Simulation summary

* amorphous La53Zr40Ta7 oxide: r2SCAN+rVV10 (remark: a learned potential made the glass; this method failed its lab check; its conductivities tend to be low) Allen-Feldman thermal conductivity (600 K) 0.890 W/(m K)
* RhSc$_{2}$Si$_{3}$ (space group P6$_{3}$/mmc): r²SCAN mean interband ε2 from 800 to 2500 nm 25
* In$_{3}$Cu$_{8}$Hf (space group R3m): r²SCAN elastic constant (C11) 212 GPa, elastic constant (C12) 97.9 GPa, elastic constant (C13) 85.4 GPa, elastic constant (C33) 223 GPa, elastic constant (C44) 54.7 GPa, elastic constant (C14) -8.9 GPa
* Sr$_{5}$N$_{2}$S$_{2}$ (space group C2/m): LDA formation energy -1.64 eV/atom
* monoclinic double perovskite MnNiLu$_{2}$O$_{6}$: r2SCAN+U and HSE06 electronic permittivity 5.30, ionic permittivity 11.1, refractive index 2.30, birefringence 0.060, reflectance below the gap 0.156, electronic polarisability 14.8 Å³ per formula unit
* K3NiNp2O9 (space group P-3m1): HSE sizes of the largest moments within atomic spheres (Ni) 1.71 μB, sizes of the largest moments within atomic spheres (Np) 1.07 μB
* Ru$_{3}$Sc$_{7}$ (space group C2/m): r²SCAN mean Bader charge (Sc) 1.26 e, mean Bader charge (Ru) -2.78 e
* SnLi$_{3}$ (space group Fm$\bar{3}$m): r²SCAN formation energy -0.44 eV/atom
* AlGaSr (space group P4/nmm): r²SCAN bulk modulus 42 GPa
* TaCuO$_{3}$ (space group P$\bar{1}$): r²SCAN net magnetic moment 0.00 μB/atom
* Gd6WO12 (space group R-3), at 600 K: r²SCAN frequency below which heat is carried (50%) 49 cm-1, frequency below which heat is carried (90%) 168 cm-1
* Eu2AsI (space group R-3m): r2SCAN+rVV10 sizes of spin moments (with spin-orbit coupling, Eu) 6.80 μB, net spin moment (with spin-orbit coupling) 13.96 μB per formula unit
* TiYO$_{3}$ (space group Cc): r2SCAN+U highest phonon frequency 732 cm-1, mean phonon frequency 347 cm-1, Debye temperature of the mean phonon frequency 665 K, widest phonon gap 9 cm-1, zero point energy 64.5 meV/atom, isochoric specific heat at 298 K 0.526 J/(g K)
* NaCa3PtO6 (space group R-3c): r²SCAN field gradient Vzz (Na) -1.21 ×10²¹ V/m², field gradient's asymmetry (Na) 0.00, quadrupole coupling size (Na) 3.05 MHz, highest NQR line (Na) 1.53 MHz, field gradient Vzz (Ca) -2.37 ×10²¹ V/m², field gradient's asymmetry (Ca) 0.41
* PNF$_{2}$ (space group Cmc2$_{1}$): r2SCAN and r2SCAN+rVV10 largest Pockels coefficient 1.75 pm/V, largest n3r 7.12 pm/V, largest n3r over the permittivity along the field 1.45 pm/V
* SrCsH$_{2}$F (space group P4/mmm): HSE calculated smallest direct gap 3.772 eV
* AuInSb$_{2}$ (space group Cmmm): PET-OMAD-S (machine-learned potential) lowest optical phonon at the zone centre (negative if imaginary) 48.68 cm⁻¹
* ScS (space group P63/mmc): r²SCAN volume 17.9 Å³/atom; vs experimental value: ScS (Fm-3m): volume = 17.23 Å³/atom (diffraction)
* Ga$_{2}$MgTe$_{2}$Se$_{2}$ (space group P1): r2SCAN+rVV10 mean on site force constant (Mg) 87 N/m, mean on site force constant (Ga) 141 N/m, mean on site force constant (Te) 114 N/m, mean on site force constant (Se) 119 N/m
* Sn$_{3}$Pt$_{2}$IrLa$_{3}$ (space group P$\bar{6}$2m), 119Sn Mössbauer resonance: r²SCAN isomer shift against CaSnO3 or SnO2 (Sn) 1.76 mm/s, quadrupole splitting (Sn) 0.82 mm/s, field gradient Vzz (Sn) -9.30 ×10²¹ V/m², field gradient's asymmetry (Sn) 0.63
* RuMnBi$_{2}$O$_{8}$ (space group Cmmm): r2SCAN+U mean Bader basin volume (Bi) 13.9 Å³, mean Bader basin volume (Mn) 8.8 Å³, mean Bader basin volume (Ru) 10.8 Å³, mean Bader basin volume (O) 12.8 Å³
* Re$_{3}$W$_{2}$S$_{6}$Se$_{4}$ (space group Cm), external pressure of 4 GPa: r2SCAN+D3(BJ) density of states within about 0.4 eV of the Fermi level 0.291 states/eV per atom
* Sn$_{6}$Ta$_{6}$Hf (space group P6/mmm): r²SCAN interband ε2 (0.5 eV) 40, interband ε2 (0.75 eV) 45, interband ε2 (1 eV) 38, interband ε2 (1.25 eV) 28, interband ε2 (1.5 eV) 30, interband ε2 (2 eV) 20
* Ag7Au3Sn (space group P3m1): r²SCAN states at the Fermi level per eV per atom of its element (Ag 4d) 0.039, states at the Fermi level per eV per atom of its element (Au 5d) 0.071, states at the Fermi level per eV per atom of its element (Sn 5s) 0.10, states at the Fermi level per eV per atom of its element (Sn 5p) 0.52